First-principles data

At the r2SCAN level, YIr2Si2 (space group P4/nmm) shows a convex hull distance ΔE_hull of 28 meV/atom, a cohesive energy (E_coh) of 6.69 eV per atom, an electronic DOS g(EF) of 0.44 per eV per atom, a band value of the electronic specific heat coefficient of 5.15 mJ/(mol K²), a ρ_calc of 10.61 g/cc and a formation energy with SOC of -1.136 eV per atom. Experiment gives it a Sommerfeld coefficient of 8 mJ/(mol K²) (from the heat capacity, on a polycrystal).

According to r2SCAN, BiAu9Sr2 (space group R-3m, No. 166) has a convex hull distance ΔE_hull of 93 meV/atom, a cohesive energy (E_coh) of 3.44 eV per atom, an electronic DOS g(EF) of 0.22 per eV per atom, a band value of the electronic specific heat coefficient of 6.2 mJ/(mol K²), a ρ_calc of 13.77 g/cc and a formation energy with SOC of -0.384 eV per atom.

At the r2SCAN level, AuCo2Zr5 (space group I4/mcm, No. 140) shows a convex hull distance ΔE_hull of 68 meV/atom, a cohesive energy (E_coh) of 5.44 eV per atom, an electronic DOS g(EF) of 0.68 per eV per atom, a band value of the electronic specific heat coefficient of 12.88 mJ/(mol K²), a ρ_calc of 8.43 g/cc and a formation energy with SOC of -0.295 eV per atom.

At the r2SCAN level, PuNpS3 (space group Pnma, No. 62) shows a convex hull distance ΔE_hull of 0.0 meV/atom, a cohesive energy (E_coh) of 5.47 eV per atom, an electronic DOS g(EF) of 0.06 per eV per atom, a band value of the electronic specific heat coefficient of 0.70 mJ/(mol K²), a ρ_calc of 8.33 g/cc and a formation energy with SOC of -2.121 eV per atom.

At the r²SCAN+rVV10 level, PuHgBaTe3 (space group P2_1/m, No. 11) shows a convex hull distance ΔE_hull of 51 meV/atom, a cohesive energy (E_coh) of 3.64 eV per atom, an electronic DOS g(EF) of 0.20 per eV per atom, a band value of the electronic specific heat coefficient of 2.88 mJ/(mol K²), a ρ_calc of 7.94 g/cc and a formation energy with SOC of -1.262 eV per atom.

According to r2SCAN, Sc5PS4 (space group Immm, No. 71) has a convex hull distance ΔE_hull of 9 meV/atom, a cohesive energy (E_coh) of 5.59 eV per atom, an electronic DOS g(EF) of 0.47 per eV per atom, a band value of the electronic specific heat coefficient of 11.0 mJ/(mol K²) and a ρ_calc of 3.56 g/cc.

At the r2SCAN level, Sr2Pt3Al5 (space group Ibam) shows a convex hull distance ΔE_hull of 59 meV/atom, a cohesive energy (E_coh) of 4.76 eV per atom, an electronic DOS g(EF) of 0.38 per eV per atom, a band value of the electronic specific heat coefficient of 9.0 mJ/(mol K²), a ρ_calc of 7.50 g/cc and a formation energy with SOC of -0.887 eV per atom.

At the r²SCAN+rVV10 level, HgSbAs (space group C2/m, No. 12) shows a convex hull distance ΔE_hull of 117 meV/atom, a cohesive energy (E_coh) of 2.09 eV per atom, an electronic DOS g(EF) of 0.32 per eV per atom, a band value of the electronic specific heat coefficient of 2.22 mJ/(mol K²), a ρ_calc of 8.20 g/cc and a formation energy with SOC of 0.113 eV per atom.

According to r2SCAN, ScY3S4 (space group Cmmm, No. 65) has a convex hull distance ΔE_hull of 20 meV/atom, a cohesive energy (E_coh) of 5.73 eV per atom, an electronic DOS g(EF) of 0.46 per eV per atom, a band value of the electronic specific heat coefficient of 8.64 mJ/(mol K²) and a ρ_calc of 4.50 g/cc.

According to r2SCAN, Nb4Ir5Ga (space group Pmmm) has a convex hull distance ΔE_hull of 69 meV/atom, a cohesive energy (E_coh) of 6.97 eV per atom, an electronic DOS g(EF) of 0.67 per eV per atom, a band value of the electronic specific heat coefficient of 15.7 mJ/(mol K²), a ρ_calc of 14.98 g/cc and a formation energy with SOC of -0.546 eV per atom.

At the r2SCAN level, YIrGaAl4 (space group P4/mmm) shows a convex hull distance ΔE_hull of 35 meV/atom, a cohesive energy (E_coh) of 4.77 eV per atom, an electronic DOS g(EF) of 0.22 per eV per atom, a band value of the electronic specific heat coefficient of 3.57 mJ/(mol K²), a ρ_calc of 6.05 g/cc and a formation energy with SOC of -0.705 eV per atom.

According to r2SCAN, Tm15S22 (space group C2/m, No. 12) has a convex hull distance ΔE_hull of 13 meV/atom, an electronic DOS g(EF) of 0.06 per eV per atom, a band value of the electronic specific heat coefficient of 5.5 mJ/(mol K²) and a ρ_calc of 6.55 g/cc.

According to r²SCAN+rVV10, PdAg5Br8 (space group I-4, No. 82) has a convex hull distance ΔE_hull of 69 meV/atom, a cohesive energy (E_coh) of 2.64 eV per atom, an electronic DOS g(EF) of 0.68 per eV per atom, a band value of the electronic specific heat coefficient of 22.4 mJ/(mol K²) and a ρ_calc of 6.08 g/cc.

At the r2SCAN level, Ag2Pd15Y2 (space group R-3m, No. 166) shows a convex hull distance ΔE_hull of 67 meV/atom, a cohesive energy (E_coh) of 4.30 eV per atom, an electronic DOS g(EF) of 0.95 per eV per atom, a band value of the electronic specific heat coefficient of 42.8 mJ/(mol K²) and a ρ_calc of 10.28 g/cc.

At the r2SCAN level, Y7CoS5 (space group Cmcm) shows a convex hull distance ΔE_hull of 5 meV/atom, a cohesive energy (E_coh) of 5.48 eV per atom, an electronic DOS g(EF) of 0.40 per eV per atom, a band value of the electronic specific heat coefficient of 12.2 mJ/(mol K²) and a ρ_calc of 4.79 g/cc.

At the r2SCAN level, Rh4PdIn5 (space group P4/mmm) shows a convex hull distance ΔE_hull of 2 meV/atom, a cohesive energy (E_coh) of 4.31 eV per atom, an electronic DOS g(EF) of 0.38 per eV per atom, a band value of the electronic specific heat coefficient of 8.8 mJ/(mol K²) and a ρ_calc of 10.9 g/cc.